First-principles data

LDA predicts that tetragonal CuZn₂O₃ (I4/mmm) (remark: doubtful) has a density of electronic states g(E) within roughly 0.2 eV on either side of the Fermi level of 0.478 states/eV per atom. r2SCAN predicts that tetragonal TcPt₈ (I4/mmm) has a mass per unit volume of 20.12 g cm⁻³, a formation energy with respect to competing phases of 6 meV per atom, a cohesive energy (E_coh) of 5.82 eV per atom and a DOS at E_F of 1.30 per eV per atom. HSE06 gives orthorhombic PtSiS (Pmn2₁) a theoretical E_g^dir of 2.31 eV. r²SCAN+rVV10 gives rhombohedral HgIn₂NbF₆ (R3̄) a net magnetization of 0.00 Bohr magnetons per atom. r²SCAN+U predicts that orthorhombic MnFe₂O₃(OH)₃ (Pmn2₁) has a mass per unit volume of 4.39 g cm⁻³ and a formation energy with respect to competing phases of 21 meV per atom. r2SCAN gives tetragonal GdCo₄ZnSi₃ (I4mm) a largest local moment of 7.07 μB, a magnetisation μ_0M of 0.00 T, an absolute DOS spin polarization at E_F of 0.0 % and an energetic preference for ferromagnetism over the lowest-lying alternative ordering of -8.4 meV per magnetic atom. Boltzmann equation in PBEsol gives hexagonal KZnP (P6₃/mmc) (temperature: 300) an average phonon thermal conductivity at room temperature from Boltzmann transport with the PBEsol functional of 5.41 W/m-K. r2SCAN gives rhombohedral TiWC₂ (R3̄m) a net magnetization of 0.00 Bohr magnetons per atom. r2SCAN gives rhombohedral Bi₂Ti₃Sb₂O₁₂ (R3) a cell volume per atom of 13.1 Å³/atom. RPBE predicts that the orthorhombic Mn₃Fe₆Ga₃Ge₂(001) surface (Amm2) has an E_ads(N) from RPBE of -0.18 eV, an E_ads(O) from RPBE of 0.09 eV and a RPBE adsorption energy difference E_ads(N) − E_ads(O) of -0.26 eV. r²SCAN+rVV10 gives rhombohedral NaTlS₂ (R3̄m) a hole eff. mass (directional harmonic avg.) of 0.782 m_0. r²SCAN+rVV10 gives monoclinic RhTeI (C2/m) a mass per unit volume of 7.09 g cm⁻³, a formation energy with respect to competing phases of -12 meV per atom and a cohesive energy (E_coh) of 3.68 eV per atom. r2SCAN gives TiNb3S6 (P6322) a net magnetization of 0.00 Bohr magnetons per atom. HSE06 predicts that trigonal Li₂CeF₆ (P3̄1m) has a theoretical energy band gap of 5.13 eV. In the lab, NbNi3 (I4/mmm) shows a volume of 12.14 Å³/atom (diffraction). LDA predicts that D022 NbNi₃ has a cell volume per atom of 11.6 Å³/atom. r2SCAN predicts that tetragonal ZrTiAs (I4/mmm) has a mass per unit volume of 6.69 g cm⁻³, a formation energy with respect to competing phases of -85 meV per atom, a cohesive energy (E_coh) of 5.51 eV per atom and a DOS at E_F of 0.46 per eV per atom. r2SCAN gives hexagonal PtTaS₂ (P6₃/mmc) a theoretical energy band gap of 0.00 eV. PBEsol predicts that In3AlN3Sb (Pmm2) (+1.2% shear strain between [100] and [001]) has a theoretical energy band gap of 0.00 eV. r2SCAN predicts that orthorhombic Y₃Mn₂N₅ (Immm) has a largest local moment of 2.74 μB, a magnetisation μ_0M of 0.00 T, an absolute DOS spin polarization at E_F of 0.0 % and an energetic preference for ferromagnetism over the lowest-lying alternative ordering of -275 meV per magnetic atom. Measurements on MoB2 (phase not stated) find a band gap of 0 eV (a metal, no gap). r2SCAN gives MoB2 (P-6m2) a theoretical energy band gap of 0.00 eV. PBE+D3(BJ) predicts that a 2D sheet of monoclinic Bi₂Sb₄Te₉ (C2/m) (thickness of 2 layers) has an energy of cleavage of 0.46 J m⁻². r²SCAN+U predicts that triclinic BaThTi₂O₆ (P1̄) has a largest local moment of 0.67 μB, a magnetisation μ_0M of 0.00 T and an energetic preference for ferromagnetism over the lowest-lying alternative ordering of -1.5 meV per magnetic atom. r²SCAN+U gives monoclinic LiCrF₄ (P2/c) a largest local moment of 2.36 μB, a magnetisation μ_0M of 0.56 T and an energetic preference for ferromagnetism over the lowest-lying alternative ordering of 0.0 meV per magnetic atom. r2SCAN predicts that Li2GeS3 (C2/m) has a net magnetization of 0.00 Bohr magnetons per atom. r2SCAN predicts that CaCdSn (F-43m) has a mass per unit volume of 5.10 g cm⁻³ and a cohesive energy (E_coh) of 2.64 eV per atom. When CuGaS2 (I-42d) is measured, the band gap is 2.5 eV (10 K, free-exciton photoluminescence). HSE06 gives chalcopyrite copper thiogallate (I4̄2d) a theoretical energy band gap of 2.20 eV. HSE06 with spin-orbit coupling gives rhombohedral AgHgSbI₆ (R3) an energy gap E_g from the HSE06 hybrid functional with spin–orbit interaction of 1.84 eV, a VBM spin splitting (HSE06) of 9 meV, a HSE06 Rashba coefficient α_R at the VBM of 0.21 eV Å, a uniaxial share of the spin texture around the valence band maximum, calculated with HSE06 of 81 %, a HSE06-calculated overall uniaxial share of spin polarisation at the valence band edge of 44 % and a HSE06 spin splitting at the conduction band minimum of 117 meV. PET-OMat-S+D3(BJ) (machine-learned potential) gives a 2D sheet of monoclinic CaCdBr₄ (P2/m) (thickness of 2 layers) an energy of cleavage of 0.20 J m⁻². Experimentally, Ti2Ga (P63/mmc) has a volume of 16.15 Å³/atom (diffraction). MACE-MPA-0 (machine-learned potential) gives hexagonal Ti₂Ga (P6₃/mmc) a cell volume per atom of 16.3 Å³/atom. r2SCAN gives orthorhombic Y₂ScGe₂ (Immm) a largest local moment of 0.29 μB, a magnetisation μ_0M of 0.00 T, an absolute DOS spin polarization at E_F of 0.0 % and an energetic preference for ferromagnetism over the lowest-lying alternative ordering of -49 meV per magnetic atom. r²SCAN+rVV10 predicts that monoclinic KLi₃CuBr₅ (P2₁) has a mass per unit volume of 3.22 g cm⁻³ and a cohesive energy (E_coh) of 3.19 eV per atom. r2SCAN predicts that ZrTeSe (P-3m1) has a room-temperature resistivity of 166.4 micro-ohm cm.